First-principles data

MnP-type NiSi by r2SCAN, harmonic -> min. optical phonon freq. at Γ (DFT-r2SCAN, neg. if imag.) 159 cm⁻¹, r2SCAN frequency of the highest-lying Γ phonon before the LO-TO correction 413 cm⁻¹, r2SCAN frequency of the softest cell-doubling mode (imaginary shown as negative) 112 cm⁻¹, r2SCAN most negative phonon frequency (0 if no imaginary modes) 0 cm⁻¹, upper limit of the r2SCAN phonon spectrum 413 cm⁻¹, average phonon frequency (r2SCAN) 264 cm⁻¹; vs observed: NiSi (Pnma): highest zone-centre phonon = 398 cm⁻¹ (film, Raman scattering at room temperature)
Hg₃SeS₂ (space group Cc) by r2SCAN, harmonic -> min. optical phonon freq. at Γ (DFT-r2SCAN, neg. if imag.) 20 cm⁻¹, r2SCAN frequency of the highest-lying Γ phonon before the LO-TO correction 271 cm⁻¹, r2SCAN frequency of the softest cell-doubling mode (imaginary shown as negative) 15 cm⁻¹, upper limit of the r2SCAN phonon spectrum 272 cm⁻¹
Th3P4-type Nd₃S₄ by r2SCAN, harmonic -> min. optical phonon freq. at Γ (DFT-r2SCAN, neg. if imag.) 32 cm⁻¹, r2SCAN frequency of the highest-lying Γ phonon before the LO-TO correction 286 cm⁻¹, r2SCAN frequency of the softest cell-doubling mode (imaginary shown as negative) 31 cm⁻¹, upper limit of the r2SCAN phonon spectrum 287 cm⁻¹
AgGa(SO₄)₂ (space group C2/m) by r2SCAN+rVV10, harmonic -> min. optical phonon freq. at Γ (DFT-r2SCAN, neg. if imag.) 58 cm⁻¹, r2SCAN frequency of the highest-lying Γ phonon before the LO-TO correction 1286 cm⁻¹, r2SCAN frequency of the softest cell-doubling mode (imaginary shown as negative) 10 cm⁻¹, upper limit of the r2SCAN phonon spectrum 1297 cm⁻¹
Ba2As7Br (space group P21/m) by r2SCAN, harmonic -> min. optical phonon freq. at Γ (DFT-r2SCAN, neg. if imag.) 28 cm⁻¹, r2SCAN frequency of the highest-lying Γ phonon before the LO-TO correction 271 cm⁻¹, r2SCAN frequency of the softest cell-doubling mode (imaginary shown as negative) 17 cm⁻¹, r2SCAN most negative phonon frequency (0 if no imaginary modes) 0 cm⁻¹, upper limit of the r2SCAN phonon spectrum 272 cm⁻¹, average phonon frequency (r2SCAN) 131 cm⁻¹